Computed values

compound & symmetry & system & measured & method & result \\
\hline
Cs2SbBr5 & I4mm & - & - & r2SCAN+rVV10 & mean atomic volume 39.1 Å^3/atom \\
zirconium nickel antimonide ZrNiSb & No. 62 & - & - & r2SCAN meta-GGA & calculated density 8.45 g/cm3; formation energy with respect to competing phases 42 meV atom⁻¹; cohesive energy per atom 4.98 eV atom⁻¹; density of states at the Fermi level 0.48 per eV per atom \\
Rb$_{2}$GeI$_{2}$Br$_{2}$ & No. 42 & gap: HSE06, wavelength: 589, thickness: 500 & - & an independent-particle absorption spectrum (r2SCAN+rVV10, shifted to HSE06's gap) & theoretical blueshift of the optical absorption onset from the electronic band gap 0.01 eV; 589 nm refractive index 2.34; Δn at 589 nm 0.147 \\
Ti3Mn3H & Fd-3m & double counting: fixed, kelvin: 600 & - & PBEsol+DMFT at 600 K with a fixed double counting, paramagnetic & DMFT-calculated electronic gap of the paramagnet 0.0 eV; DMFT mass enhancement 1.7; γ per formula unit (DMFT) 42.1 mJ/(mol K²); maximum persistent local moment μ$_{loc}$ (one Cartesian component, paramagnetic DMFT) 0.9 μ_B; max. local √⟨m_z²⟩ (DMFT) 2.30 μ_B \\
NdVO4 & I41/amd & - & - & Boltzmann equation in r2SCAN & proportion of κ$_{L}$ due to wave-like phonon tunnelling at 300 K (Boltzmann equation, r2SCAN) 3 %; average lattice thermal conductivity at 300 K (r2SCAN) 9.23 W m⁻¹ K⁻¹; κ$_{L}$ anisotropy (max/min) at 300 K from the r²SCAN phonon BTE 1.33; minimum principal component of κ$_{ph}$(300 K) from the BTE at the r²SCAN level 8.32 W m⁻¹ K⁻¹; mode-averaged phonon linewidth normalized by frequency at 300 K with the r2SCAN meta-GGA 1.9 % \\
zirconium platinum antimonide Zr$_{3}$Pt$_{3}$Sb$_{4}$ & No. 220 & - & - & DFT (PBE) & net magnetization 0.00 μ_B/atom \\
KTP-type potassium germanyl phosphate & - & - & - & DD-r2SCANH with spin-orbit coupling & theoretical E$_{gap}$ 7.94 eV \\
SnSiO$_{4}$ & No. 3 & In substitutional on Sn (site 2 of 2), 1 of 6 replaced & - & DFT (PBE) & M$_{tot}$ per cell 1 μ_B; maximum local spin moment 0.155 μ_B \\
AcAgBi$_{2}$ intermetallic & No. 129 & - & - & r2SCAN meta-GGA & calculated density 10.21 g/cm3; formation energy with respect to competing phases -17 meV atom⁻¹; cohesive energy per atom 3.41 eV atom⁻¹; density of states at the Fermi level 0.28 per eV per atom \\
InGe$_{3}$Si$_{6}$ & No. 119 & - & - & DFT (PBEsol) & mean atomic volume 21.9 Å^3/atom \\
barium lead sulfide BaPb$_{2}$S$_{3}$ & No. 139 & - & - & r2SCAN+rVV10 & net magnetization 0.00 μ_B/atom \\
LiGaSi2N4 & I-4 & - & - & Slack's formula on r2SCAN's elastic constants & phonon thermal conductivity at T = 300 K (Slack model) 43.9 W m⁻¹ K⁻¹ \\
galena (lead monosulfide) & - & under biaxial strain of -1.5% in the (111) plane & - & DFT (PBEsol) & energy relative to the unstrained structure 3.125 meV atom⁻¹; mean in-plane stress (negative in compression) -1.278 GPa \\
cesium gold phosphide Cs$_{3}$Au$_{3}$P$_{2}$ & No. 63 & - & - & HSE06 hybrid DFT & theoretical minimum direct band gap 1.78 eV \\
Sr$_{2}$OI$_{3}$ & No. 12 & - & - & r2SCAN+rVV10 & mean atomic volume 34.9 Å^3/atom \\
marcasite-type iron diselenide & No. 58 & under biaxial strain of -2.4% in the (100) plane & - & DFT (PBEsol) & energy relative to the unstrained structure 18.23 meV atom⁻¹; mean in-plane stress (negative in compression) -7.803 GPa \\
MgO & Fm-3m & +1.5% shear strain between [001] and [110] & - & PBE+D4 & hole effective mass m$_{h}$* harmonically averaged over directions 0.909 mₑ; energy relative to the unstrained structure 0.958 meV atom⁻¹; shear component of the stress tensor 2.202 GPa \\
Co(BF$_{4}$)F & No. 15 & - & - & r2SCAN+U & maximum atomic magnetic moment μ$_{max}$ 2.58 μ_B; magnetisation μ$_{0M}$ 0.00 T; magnetic energy difference ΔE = E$_{other}$ − E$_{FM}$ (lowest-energy other order) -5 meV per magnetic atom \\
CuAlTeSe (101) surface & No. 24 & - & - & HSE06, with the vacuum from r2SCAN+rVV10 & surface IP_HSE06 5.67 eV; E$_{vac}$ − E$_{CBM}$ (HSE06, most stable face) 3.74 eV \\
Cu3VO5Cl & Cm & - & - & r2SCAN meta-GGA & maximum atomic magnetic moment μ$_{max}$ 0.65 μ_B; magnetisation μ$_{0M}$ 0.03 T; magnitude of the spin polarisation P at the Fermi energy 54 % \\
Mg2Si & P6222 & - & Mg2Si (Fm-3m): volume 21.34 Å³/atom (diffraction) & DFT (PBE) & mean atomic volume 19.7 Å^3/atom \\
niobium(IV) selenide & No. 194 & freestanding sheet, 3 monolayers & - & PBE+D3(BJ) & cleavage energy 0.67 J/m² \\
Cd3Hg2S5 & R3m & - & - & HSE06 hybrid DFT & theoretical largest gap near E$_{F}$ 1.235 eV; theoretical energy gap between occupied and unoccupied states 1.235 eV \\
Ti & P6/mmm & at 12 GPa & Ti (P63/mmc) at ambient pressure: plasma energy 2.52 eV (Drude fit by eye to infrared optical constants) & DFT (PBEsol) & density of states within about 0.2 eV of the Fermi energy 0.916 states/eV per atom; average band velocity magnitude at E$_{F}$ 2.568 10⁵ m/s; Drude ħω_p (rms average over x, y and z) 3.845 eV; Drude plasma frequency for light polarized in the basal plane 3.820 eV; unscreened plasma frequency along c 3.896 eV; orientation-averaged ρλ product 11.25 10⁻¹⁶ Ω m² \\